Computed values

Calculations on trigonal TeAsBr (P3m1) (on the lattice of TeAsCl) with HSE06+D3 yield a theoretical smallest direct gap of 1.355 eV.
Calculations on orthorhombic ordered Mg$_{0.5}$Cd$_{0.5}$Se$_{0.25}$Te$_{0.75}$ (Fmm2) with evGW0@r²SCAN yield a theoretical smallest direct gap of 2.656 eV.
With DSH, we obtain for cubic Xe (Fm$\bar{3}$m) (at 2 GPa) a theoretical smallest direct gap of 9.461 eV. Measurements on Xe (solid, Fm-3m) at ambient pressure find a band gap of 9.33 eV.
Calculations on tetragonal TiCu$_2$Au$_2$S$_4$ (I$\bar{4}$2m) with r²SCAN yield a theoretical smallest direct gap of 1.245 eV.
Calculations on gamma-Sr$_2$GeSe$_4$ with r²SCANh yield a theoretical smallest direct gap of 2.762 eV. As measured, Sr2GeSe4 (Ama2) has a band gap of 2.0 eV (optical).
With AM05, we obtain for Cu2CdTiSTe3 (Cm) a theoretical smallest direct gap of 0.405 eV.
Calculations on tetragonal ordered K$_{0.5}$Na$_{0.5}$TlCl$_4$ (I$\bar{4}$) (-3% uniaxial strain along [100], other dimensions held) with HSE06 yield a theoretical smallest direct gap of 3.443 eV.
With revM06, we obtain for trigonal TiZrGeS$_6$ (P3m1) a theoretical smallest direct gap of 2.885 eV.
With PBEsol0, we obtain for tetragonal Al$_2$IrCoBe$_8$ (P$\bar{4}$m2) (+1% uniaxial strain along [100]) (remark: doubtful: the k-points may have missed a band edge, or a crossing of bands) a theoretical smallest direct gap of 1.593 eV.
Calculations on orthorhombic Zn$_3$BeSe$_2$Te$_2$ (Pmm2) with vdW-DF-cx yield a theoretical smallest direct gap of 1.279 eV.
Calculations on tetragonal AuK$_5$O$_2$Te (P4/mmm) with HSE06 yield a theoretical smallest direct gap of 2.629 eV.
With rev-vdW-DF2, we obtain for a two-dimensional structure of monoclinic RhSeI (P2$_1$/m) (1 layer) a theoretical smallest direct gap of 1.083 eV.
Calculations on tetragonal Ca$_4$GeTe$_5$ (I4/mmm) with HSE06 yield a theoretical smallest direct gap of 1.515 eV.
With r²SCAN, we obtain for tetragonal Al$_3$AsSb$_2$ (I$\bar{4}$m2) (+3% uniaxial strain along [001]) a theoretical smallest direct gap of 1.249 eV.
Calculations on rhombohedral ordered Mg$_{0.2}$Hg$_{0.6}$Zn$_{0.2}$Te (R3m) (-2.4% uniaxial strain along [11-20]) with HSE06 yield a theoretical smallest direct gap of 0.466 eV.
With TM, we obtain for tetragonal CdPb$_4$Se$_5$ (I4/mmm) a theoretical smallest direct gap of 0.700 eV.
Calculations on tetragonal NbVO$_5$ (P4/nmm) with GW (G₀W₀@HSE06) yield a theoretical smallest direct gap of 3.507 eV.
With HSE06, we obtain for monoclinic RbSiH$_2$ (C2) (+2% biaxial strain in the (100) plane, other dimensions held) a theoretical smallest direct gap of 2.978 eV.
Calculations on monoclinic BiScO$_3$ (Cc) with mBEEF yield a theoretical smallest direct gap of 3.174 eV.
Calculations on monoclinic Sb$_4$O$_2$S$_2$TeSe (Cm) with DD-RSH-CAM yield a theoretical smallest direct gap of 1.290 eV.
With PBEsol, we obtain for rhombohedral ZnGaInO$_4$ (R3m) (+1% biaxial strain in the (0001) plane) a theoretical smallest direct gap of 1.142 eV. In the lab, unstrained ZnGaInO4 (R-3m) shows a band gap of 3.5 eV (single crystal).
With LAK, we obtain for monoclinic ordered Ga$_{0.25}$Sc$_{0.25}$In$_{0.5}$N (Cm) (-1% biaxial strain in the (100) plane) a theoretical smallest direct gap of 2.546 eV.
Calculations on trigonal AlIn$_5$P$_4$As$_2$ (P3m1) (on the lattice of Ga5AlP4As2) with TASK yield a theoretical smallest direct gap of 1.128 eV.
Calculations on orthorhombic CBr$_3$F (Pnma) (at 6 GPa) with LDA yield a theoretical smallest direct gap of 3.247 eV.
With HSE06, we obtain for tetragonal LuSi$_2$NbO$_8$ (I$\bar{4}$) a theoretical smallest direct gap of 4.319 eV.
With HSE06+D3, we obtain for Cl (Pbca) (at 4 GPa) a theoretical smallest direct gap of 3.597 eV and a hole mass (harmonic mean over directions) of 1.953 m_e.
With PBEsol, we obtain for trigonal TiBaS$_3$ (P3m1) a theoretical smallest direct gap of 0.866 eV. In experiments on TiBaS3 (hexagonal room-temperature phase, P63cm), the band gap is 0.3 eV (300 K, scanning tunnelling spectroscopy).
With HSE06, we obtain for monoclinic Al$_2$S$_3$ (Cm) (on the lattice of Ga2S3) a theoretical smallest direct gap of 2.853 eV. In the lab, unstrained Al2S3 (α, P61) shows a band gap of 4.1 eV (300 K).
Calculations on GaAl2N3 (I4/mmm) (-0.8% biaxial strain in the (001) plane) with Hartree-Fock yield a theoretical smallest direct gap of 13.37 eV. Experimentally, GaAl2N3 (alloy, P63mc) has a band gap of 4.87 eV (film, optical transmittance and reflectance).
Calculations on Sn6STe5 (P-3m1) with LC-ωPBE yield a theoretical smallest direct gap of 3.503 eV.
With HISS, we obtain for Li2CdPbBr6 (R3) a theoretical smallest direct gap of 4.508 eV.
With revM06, we obtain for monoclinic Ga$_4$SnS$_7$ (Pc) a theoretical smallest direct gap of 5.155 eV. When it is measured, the band gap is 3.1 eV (monoclinic).